DFT results

When CsBe4As3 in P4/mmm is calculated with PBEsol, the lowest zone-centre optic mode frequency (negative when imaginary) is 59.77 cm⁻¹, the average linear CTE at 300 K is 16.10 10⁻⁶/K, the CTE perpendicular to c at 300 K is 13.52 10⁻⁶/K, the linear thermal expansion coefficient parallel to the c axis at 300 K is 21.27 10⁻⁶/K, the average Grüneisen parameter at 300 K is 1.218 and the Cp at 300 K is 172.72 J/(mol K).

When La3Rh2PtSn3 in P-62m is calculated with r2SCAN, the E above hull is 37 meV/atom, the crystal binding energy relative to isolated atoms is 5.23 eV per atom, the density of states at the Fermi energy is 0.51 per eV per atom, the unrenormalized Sommerfeld coefficient γ0 is 10.80 mJ/(mol K²), the mass per unit volume is 9.31 g/cm³ and the spin-orbit-corrected formation energy per atom is -0.990 eV per atom.

We ran r2SCAN+rVV10 on KAg2Sb2 in C2/m and found that its E above hull is 0.0 meV/atom, its crystal binding energy relative to isolated atoms is 2.81 eV per atom, its density of states at the Fermi energy is 0.29 per eV per atom, its unrenormalized Sommerfeld coefficient γ0 is 3.40 mJ/(mol K²), its mass per unit volume is 6.29 g/cm³ and its spin-orbit-corrected formation energy per atom is -0.239 eV per atom.

When MnRh4Zn3 in Pmmm is calculated with r2SCAN, the E above hull is 7 meV/atom, the crystal binding energy relative to isolated atoms is 4.12 eV per atom, the density of states at the Fermi energy is 0.55 per eV per atom, the unrenormalized Sommerfeld coefficient γ0 is 10.32 mJ/(mol K²) and the mass per unit volume is 10.27 g/cm³.

When Ir3Ni in P-6m2 is calculated with PBEsol+DMFT, the γel is 16.332 mJ/(mol K²).

We ran r2SCAN+rVV10 on Rb2U2ZrS6 in C2/m and found that its E above hull is 23 meV/atom, its crystal binding energy relative to isolated atoms is 5.26 eV per atom, its density of states at the Fermi energy is 0.13 per eV per atom, its unrenormalized Sommerfeld coefficient γ0 is 3.2 mJ/(mol K²), its mass per unit volume is 4.88 g/cm³ and its spin-orbit-corrected formation energy per atom is -1.784 eV per atom.

When CeAgAs2 in P4/nmm is calculated with r2SCAN, the E above hull is 6 meV/atom, the crystal binding energy relative to isolated atoms is 4.05 eV per atom, the density of states at the Fermi energy is 0.87 per eV per atom, the unrenormalized Sommerfeld coefficient γ0 is 8.20 mJ/(mol K²) and the mass per unit volume is 7.62 g/cm³. As measured, CeAgAs2 (Pbcm) has a Sommerfeld coefficient of 50 mJ/(mol K²) (in the antiferromagnetic state, at a low temperature, from the heat capacity, on a single crystal).

When V5Se4 in I4/m (at 8 GPa) is calculated with PBEsol+DMFT, the γel is 20.214 mJ/(mol K²).

When delafossite copper gallium oxide (CuGaO2) in R-3m is calculated with r2SCAN, the isochoric molar heat capacity at 50 K is 14.0 J/(mol K), the isochoric molar heat capacity at 100 K is 32.8 J/(mol K), the isochoric molar heat capacity at 200 K is 60.8 J/(mol K), the isochoric molar heat capacity at 298 K is 76.8 J/(mol K), the isochoric molar heat capacity at 600 K is 92.8 J/(mol K) and the isochoric molar heat capacity at 1000 K is 97.2 J/(mol K).

We ran r2SCAN on Sc2Ti2O7 in C2/m and found that its S_vib(50 K) is 9 J/(mol K), its S_vib(100 K) is 41 J/(mol K), its S_vib(200 K) is 121 J/(mol K), its S_vib(298 K) is 192 J/(mol K), its S_vib(600 K) is 354 J/(mol K) and its S_vib(1000 K) is 487 J/(mol K).

We ran r2SCAN, harmonic on Ti2SnC MAX phase in P63/mmc and found that its entropy of lattice vibrations at 298 K at the r2SCAN level is 89.2 J/(mol K), its r2SCAN maximum zone-center phonon frequency without the nonanalytic correction is 611 cm⁻¹, its r2SCAN imaginary soft-mode frequency (most negative value, 0 if none) is 0 cm⁻¹, its r2SCAN wavenumber of the lowest Γ-point optical phonon (negative when imaginary) is 70 cm⁻¹, its r²SCAN mean phonon frequency is 306 cm⁻¹ and its DFT-r2SCAN zero point energy is 57.0 meV/atom.

We ran r2SCAN on Ti8NbMo2 in C2/m and found that its E above hull is 52 meV/atom, its crystal binding energy relative to isolated atoms is 5.01 eV per atom, its density of states at the Fermi energy is 1.35 per eV per atom, its unrenormalized Sommerfeld coefficient γ0 is 34.9 mJ/(mol K²) and its mass per unit volume is 5.97 g/cm³.

When amorphous 65ZrO2–19BaO–16TiO2 (mol%) is calculated with r2SCAN+rVV10 (remark: a learned potential made the glass), the phonon entropy at 300 K is 2.48 k_B per atom and the zero-point energy is 65.4 meV/atom.

We ran r2SCAN on BaTe2O6 in Cmcm and found that its density at 300 K is 6.02 g/cm³, its B_static is 78 GPa, its 0 K bulk modulus is 75 GPa, its 300 K bulk modulus is 72 GPa, its isobaric heat capacity at 300 K is 177.3 J/(mol K) and its mass-specific heat capacity at 300 K is 0.363 kJ/(kg K). When BaTe2O6 (Cmcm) is measured, the bulk modulus is 88 GPa (synchrotron X-ray diffraction in a diamond-anvil cell).

When Yb2IrIn8 in P4/mmm is calculated with r2SCAN, the isochoric molar heat capacity at 50 K is 147 J/(mol K), the isochoric molar heat capacity at 100 K is 229 J/(mol K), the isochoric molar heat capacity at 200 K is 262 J/(mol K), the isochoric molar heat capacity at 298 K is 268 J/(mol K), the isochoric molar heat capacity at 600 K is 273 J/(mol K) and the isochoric molar heat capacity at 1000 K is 274 J/(mol K).

We ran PBEsol+DMFT on HfNbMnCo in F-43m and found that its γel is 22.072 mJ/(mol K²).